First-principles data

MgPtSn in F-43m was studied in DFT-r2SCAN, where its a equals 6.298 angstrom, its calculated density equals 8.991 g/cc and its average nearest-neighbour interatomic distance equals 2.727 angstrom.
Within DFT-r2SCAN, a Ga_Sn center in Zr2Sn in P4/nmm (1 of 8 replaced) is found to have an a of 4.121 angstrom, a lattice parameter c of 8.023 angstrom, a mean distance between the dopant and its 9 nearest neighbours of 2.925 angstrom and a ΔV/V (per-atom volumes) of -1.249 %.
When Ba2TbSbO6 (Fm-3m) is measured, a = 8.452 Å (diffraction). Within DFT-PBEsol, Ba2TbSbO6 in Fm-3m is found to have an a of 8.431 angstrom, a calculated density of 7.218 g/cc and an average nearest-neighbour interatomic distance of 2.216 angstrom.
Ti4ZnGeC2 in P-6m2 was studied in DFT-r2SCAN, where its a equals 3.066 angstrom, its lattice parameter c equals 13.26 angstrom, its calculated density equals 5.436 g/cc, its average nearest-neighbour interatomic distance equals 2.281 angstrom and its shortest interatomic distance equals 2.105 angstrom.
A Fe_Rh center (next to 8 Rh and 4 Ru) in Ru4Rh5 in I4/mmm (1 of 15 replaced) was studied in DFT-r2SCAN, where its a equals 8.048 angstrom, its lattice parameter c equals 3.782 angstrom, its mean distance between the dopant and its 12 nearest neighbours equals 2.700 angstrom and its ΔV/V (per-atom volumes) equals -0.174 %.
Within DFT-r2SCAN, a Mg_Na center (site 1 of 2) in weberite-type Na2Te2O7 (1 of 8 replaced) is found to have an a of 7.274 angstrom, a b of 10.23 angstrom, a lattice parameter c of 7.349 angstrom, a mean distance between the dopant and its 8 nearest neighbours of 2.407 angstrom and a ΔV/V (per-atom volumes) of -0.131 %.
Within DFT-r2SCAN, ordered LaAl0.25Ga0.75 in Cm ((001) plane strained biaxially by +2%) is found to have an a of 9.439 angstrom, a b of 8.707 angstrom, a lattice parameter c of 6.152 angstrom, a calculated density of 5.640 g/cc, an average nearest-neighbour interatomic distance of 2.974 angstrom and a minimum first-shell distance around Ga of 2.651 angstrom.
Experimentally, Ga2Se3 (Cc) has a = 6.66 Å (diffraction structure determination, on the paper's own axes). beta-gallium sesquiselenide in Cc was studied in vdW-DF3-opt2, where its a equals 6.703 angstrom, its b equals 11.703 angstrom, its lattice parameter c equals 6.698 angstrom and its unit cell parameter beta equals 108.90 °.
Rb2MoOCl5 in I4mm was studied in DFT-r2SCAN, where its a equals 7.088 angstrom, its lattice parameter c equals 9.785 angstrom, its calculated density equals 3.109 g/cc, its average nearest-neighbour interatomic distance equals 2.502 angstrom, its minimum first-shell distance around Rb equals 3.493 angstrom and its largest Rb–ligand distance in the first coordination shell equals 3.588 angstrom.
As measured, Fe (Im-3m) has a = 2.866 Å (bcc). bcc Fe in Im-3m was studied in PBE0, where its a equals 2.909 angstrom.
In the lab, unstrained N2 (β, P63/mmc) shows a = 4.03, c = 6.57 Å. In the lab, unstrained N2 (β, hcp, P63/mmc) shows a density of 0.995 g/cm³ (39 K, X-ray diffraction). Within HSE06+D3, elemental nitrogen in P63/mmc ((0001) plane strained biaxially by -2%) is found to have an a of 3.593 angstrom, a calculated density of 1.108 g/cc, an average nearest-neighbour interatomic distance of 1.102 angstrom, a minimum first-shell distance around N of 1.102 angstrom and a largest N–ligand distance in the first coordination shell of 1.102 angstrom.
KSbSe2 in P-1 was studied in DFT (LDA), where its a equals 6.257 angstrom, its b equals 6.242 angstrom, its lattice parameter c equals 12.218 angstrom, its α equals 99.73 °, its unit cell parameter beta equals 98.89 ° and its lattice angle γ equals 102.81 °.
Within DFT-r2SCAN, In3Te2 in R-3m (at 3 GPa) is found to have an a of 4.272 angstrom, a lattice parameter c of 27.33 angstrom, a calculated density of 6.914 g/cc, an average nearest-neighbour interatomic distance of 3.035 angstrom, a minimum first-shell distance around In of 3.017 angstrom and a largest In–ligand distance in the first coordination shell of 3.106 angstrom.
Within DFT-r2SCAN, Cs2KAlCl6 in Fm-3m is found to have an a of 10.64 angstrom, a calculated density of 2.999 g/cc and an average nearest-neighbour interatomic distance of 2.690 angstrom.
Within DFT-r2SCAN, Na substituting for Sr (12-fold site) in Ruddlesden–Popper Sr3Ti2O7 in I4/mmm (1 in 6) is found to have an a of 3.902 angstrom, a lattice parameter c of 20.31 angstrom, a mean distance between the dopant and its 12 nearest neighbours of 2.770 angstrom and a ΔV/V (per-atom volumes) of -0.668 %.
In the lab, unstrained InSb (cubic, F-43m) shows a density of 5.789 g/cm³ (single crystal, 298 K). Within DFT-r2SCAN, InSb in Pmna (+3% uniaxial strain along [001]) is found to have an a of 5.748 angstrom, a b of 24.41 angstrom, a lattice parameter c of 3.254 angstrom, a calculated density of 6.883 g/cc, an average nearest-neighbour interatomic distance of 3.012 angstrom and a minimum first-shell distance around Sb of 3.009 angstrom.
Within DFT-r2SCAN, CrPtNi3 in C2/m is found to have an a of 12.95 angstrom, a b of 3.616 angstrom, a lattice parameter c of 5.051 angstrom, a calculated density of 12.12 g/cc, an average nearest-neighbour interatomic distance of 2.419 angstrom and a cell angle beta (conventional cell) of 101.4 °.
LaMoO4 in C2/c was studied in DFT-r2SCAN, where its a equals 7.200 angstrom, its b equals 11.55 angstrom, its lattice parameter c equals 5.153 angstrom, its calculated density equals 6.025 g/cc, its average nearest-neighbour interatomic distance equals 1.961 angstrom and its cell angle beta (conventional cell) equals 129.8 °.
Within DFT-r2SCAN, Ti2Ga in Cmcm is found to have an a of 3.034 angstrom, a b of 13.97 angstrom, a lattice parameter c of 4.562 angstrom, a calculated density of 5.684 g/cc, an average nearest-neighbour interatomic distance of 2.727 angstrom and a minimum first-shell distance around Ti of 2.705 angstrom.
Within DFT-r2SCAN, an O_N center in Sr2RhPtN in P4/mmm (doped with 25% oxygen) is found to have an a of 5.310 angstrom, a lattice parameter c of 3.761 angstrom, a mean distance between the dopant and its 2 nearest neighbours of 1.984 angstrom and a ΔV/V (per-atom volumes) of -0.487 %.
Experiment gives OsS2 (Pa-3) a = 5.61 Å (pyrite). pyrite-type osmium(IV) sulfide was studied in DFT-PBE, where its a equals 5.664 angstrom.
Within DFT-PBEsol, Ba3SrGa4Si4 in P-6m2 (-2.25% strain applied along the [0001] axis) (remark: doubtful) is found to have an a of 8.439 angstrom, a minimum first-shell distance around Ga of 2.424 angstrom and a largest Ga–ligand distance in the first coordination shell of 2.450 angstrom.
Within DFT-r2SCAN, an Al_Mg center in MgZr9In2 in P4/mmm (1 of 4 replaced) is found to have an a of 4.464 angstrom, a lattice parameter c of 13.37 angstrom, a mean distance between the dopant and its 12 nearest neighbours of 3.108 angstrom and a ΔV/V (per-atom volumes) of -0.607 %.
Within r²SCAN+D3(BJ), InAlSe3 in C2/m (6 GPa) is found to have an a of 12.51 angstrom, a b of 3.779 angstrom, a lattice parameter c of 9.810 angstrom, a calculated density of 5.439 g/cc, an average nearest-neighbour interatomic distance of 2.399 angstrom and a minimum first-shell distance around Se of 2.303 angstrom.